Computed values

formula  symmetry  case  theory  remark  result  measured
NiTeO4  P21/c  -  r²SCAN+U  -  shear modulus 93 GPa; Young's modulus 235 GPa  -
AcTiTaO6  C2  -  r²SCAN  -  distance to the next valence band 0.01 eV  -
Bi2WO6  Aea2  -4.5% isotropic strain within the (001) plane  PET-OMat-S (machine-learned potential)  -  volume 13.4 Å³ per atom  unstrained Bi2WO6 (Pca21): volume 13.53 Å³/atom (296 K, diffraction)
C6H6N4O2  P-1  +1.5% isotropic strain within the (001) plane  HSE06+D3  -  longest distance from N to its first shell of neighbours 1.334 Å; strain normal to the (001) plane -1.748 %  -
CrPd4Au  C2/m  -  r²SCAN  -  net moment 0.00 μB per atom  -
CaPd3Ge  P4mm  -  r²SCAN  -  reflectance (450 nm) 54 %; reflectance (550 nm) 61 %; reflectance (633 nm) 60 %; reflectance (650 nm) 60 %  -
KNpO2(CO3)  P63/mmc  -  r²SCAN  -  sizes of spin moments (with spin-orbit coupling, Np) 1.48 μB  -
KGdTe2  R-3m  uniaxial strain ε = +1.6% along [0001]  HSE  -  largest spin moment on one atom 7.069 μB; energy relative to the unstrained cell 1.069 meV/atom; uniaxial stress, positive in tension 0.591 GPa  -
CdAlSbTe  R3m  point defect Si_Al  HSE  -  transition level above valence band (+1/0) 1.57 eV; transition level below conduction band (+1/0) 0.21 eV; transition level above valence band (0/-1) 1.67 eV; transition level below conduction band (0/-1) 0.11 eV  -
Ta4Ni2N  Fd-3m  -  r²SCAN  -  mean Bader charge (Ta) 0.93 e; mean Bader charge (Ni) -0.91 e; mean Bader charge (N) -1.90 e  -
KPO2NH  R-3  (11-20) surface, ending in K over O  r²SCAN  -  surface energy 0.38 J/m²  -
Li2ZnGeS4  Pc  -  r²SCAN  signs depend on the cell's orientation  Pockels coefficient (r23) 0.13 pm/V; Pockels coefficient (r33) 0.07 pm/V; Pockels coefficient (r51) 0.04 pm/V; Pockels coefficient (r42) 0.03 pm/V  -